HSE06 gives PdSe (space group Fm-3m, no. 225) (remark: doubtful: it includes the strain energy of another functional's geometry) a formation energy per atom of -0.27 eV atom⁻¹.
r²SCAN gives VAuGa2 (space group P4/mmm) a magnetic moment per atom of 0.00 μ_B/atom.
HSE06 predicts that KSnSb (space group R-3m, no. 166) has a calculated energy gap of 0.74 eV. In experiments on KSnSb (P63mc), the optical gap is 0.54 eV (from a Tauc plot for an indirect gap, at an unstated temperature, by diffuse reflectance).
r2SCAN+U gives MgNiFe4O8 (space group C2/m, no. 12) a convex hull distance ΔE_hull of 1 meV/atom and a density ρ of 4.93 g/cm3.
r²SCAN gives a (10-12)-oriented CaLaIn surface (space group P63/mmc, no. 194) a work function φ of 3.19 eV.
r²SCAN gives Zr2Co6C (space group Fm-3m, no. 225) a Zr 4d contribution to N(EF) in states per eV per Zr atom of 0.031, a Co 3d contribution to N(EF) in states per eV per Co atom of 0.39 and a C 2p contribution to N(EF) in states per eV per C atom of 0.069.
r2SCAN+rVV10 gives a film of AgInTe2(001) [I-42d] on CaO2(001) [I4/mmm] an ideal work of separation (W_sep) of 0.72 J m⁻², a minimum atom–atom distance between film and substrate of 2.12 angstrom and a dipole potential step across the interface of 1.25 eV.
SOGGA predicts that Mg3Ru (space group P63/mmc, no. 194) has a calculated energy gap of 0.00 eV.
r²SCAN predicts that beta-TiCu3 has a spectral reflectance R(λ) at 450 nm of 45 %, a spectral reflectance R(λ) at 550 nm of 49 %, a spectral reflectance R(λ) at 633 nm of 53 % and a spectral reflectance R(λ) at 650 nm of 54 %.
r²SCAN predicts that ThCo2Sn2 (space group P4/nmm) has a bulk modulus of 104 GPa.
r²SCAN gives Y3Pd4Si4 (space group Immm, no. 71) a formation energy per atom of -0.98 eV atom⁻¹.
r2SCAN with HSE06 band edges predicts that a niobium-on-molybdenum substitution (Nb_Mo) in majindeite (Mg2Mo3O8) has a zero-phonon line (ZPL) for electron capture at q = +1 of 1.16 eV and a classical CC-diagram barrier to nonradiative electron trapping by a defect of charge +1 of 0.15 eV.